According to r2SCAN+U, Cs3NiO2(O2)2 (#1) has a largest atomic magnetic moment of 0.81 μ_B, a saturation magnetization of 0.15 T and an energy advantage of parallel spin alignment over the best alternative arrangement of 4.5 meV per magnetic atom.
At the DFT (PBEsol) level, InPS4 (#82) shows an electron band mass of 0.35 m_0.
At the r2SCAN meta-GGA level, WC-type NbN (P-6m2) (at 3 GPa) shows a cell volume per atom of 10.8 A^3/atom. As measured, NbN (P-6m2) at ambient pressure has a volume of 10.44 Å³/atom (diffraction).
According to r2SCAN meta-GGA, Zr6Rh2Pd (#140) has a modulus of rigidity (G) of 13.1 GPa and a Young's modulus of 38.1 GPa.
According to DFT (PBEsol), MgSiNi3 (#221) (remark: without LO-TO splitting) has a highest optical phonon frequency at Γ of 551 cm-1.
At the r2SCAN meta-GGA level, GaAlTe3 (#9) shows a density of 4.92 g/cm^3, an E_compound − E_competing phases of 7 meV per atom and a crystal binding energy relative to isolated atoms of 3.12 eV/atom.
At the MACE-MPA-0 (machine-learned potential) level, bcc V (-0.75% equibiaxial strain in (110)) shows a total energy per atom referenced to zero strain of 0.561 meV per atom and a mean in-plane stress (negative in compression) of -0.941 GPa.
According to DFT (PBE), CsMn4As3 (#123) has a density of 5.32 g/cm^3, an E_compound − E_competing phases of 48 meV per atom, a crystal binding energy relative to isolated atoms of 3.39 eV/atom and a density of states at the Fermi level of 0.21 per eV per atom.